r2SCAN+rVV10 predicts that Cu(001) bonded to corundum-type Al₂O₃(0001) has an interfacial separation of 1.99 Å. r2SCAN+U predicts that Cu₆CrO₈Br (space group #225) has a shear modulus G of 57 GPa and a Young's modulus of elasticity of 154 GPa. r2SCAN+rVV10 gives Ba₅Ti₂As₆ (space group #55) a hole mass along the a-axis of 0.65 mₑ, a mh* (∥ b) of 1.1 mₑ and a hole effective mass along the c axis of 3.8 mₑ. Experiment gives ZnAs (Pbca) a volume of 19.46 Å³/atom (100 K, diffraction). hybrid DFT (HSE06) predicts that orthorhombic ZnAs has an atomic volume of 19.7 A^3/atom. SCAN predicts that CaIn₂O₄ (space group #139) has an electron effective mass m* of 0.22 mₑ. r2SCAN+U and HSE06 gives KNiPO₄ (space group #33) an εs of 5.7. r2SCAN+U gives BeVSi₂O₆ (space group #15) a formation energy per atom of -2.89 eV per atom. DFT (PBEsol) gives a neutral S vacancy in Pb2Sn2SSe3 (space group R-3m) (32-atom cell, from the pure elements) an E_f of 2.14 eV.